Simulation summary

| Formula | Symmetry | Theory | Mean atomic volume [Å^3/atom] | observed |
|---|---|---|---|---|
| GaSb2Te2Cl4 | P-1, no. 2 | r2SCAN+rVV10 | 31 | volume 30.49 Å³/atom (123 K, diffraction) |
| ScPd3Ge2 | C2/m | r2SCAN meta-GGA | 17 | - |
| EuSrCl2F2 | P4mm, no. 99 | r2SCAN meta-GGA | 20 | - |
| AlIn2BAs4 | Amm2, no. 38 | PET-OMat-S (machine-learned potential) | 24 | - |
| MgYFe4 | F-43m | r2SCAN+rVV10 | 16 | - |
| AlVSrS4 | P4/nbm, no. 125 | HSE06 hybrid DFT | 24 | - |
| Ag3PtLa2 | Pmm2, no. 25 | BEEF-vdW | 25 | - |
| BiAuBaS3 | P21/m, no. 11 | DFT (PBEsol) | 24 | - |
| Hg4AuZr | P6/mmm, no. 191 | HSE06 hybrid DFT | 21 | - |
| Na2Ni2TiS4 | C2/m | r2SCAN meta-GGA | 17 | - |
| B3AlN4 | Cm | HSE06 hybrid DFT | 7 | - |
| Pb4STe2Se | C2/m, no. 12 | GFN1-xTB (tight binding) | 27 | - |
| InBiSe2Te | R-3m, no. 166 | rev-vdW-DF2 | 29 | - |
| PuTl2O2F4 | C2/m, no. 12 | r2SCAN meta-GGA | 18 | - |
| CuPt2Ni5 | I4/mmm, no. 139 | r2SCAN meta-GGA | 12 | - |
| ThCdTeO6 | P-31c, no. 163 | r2SCAN meta-GGA | 14 | - |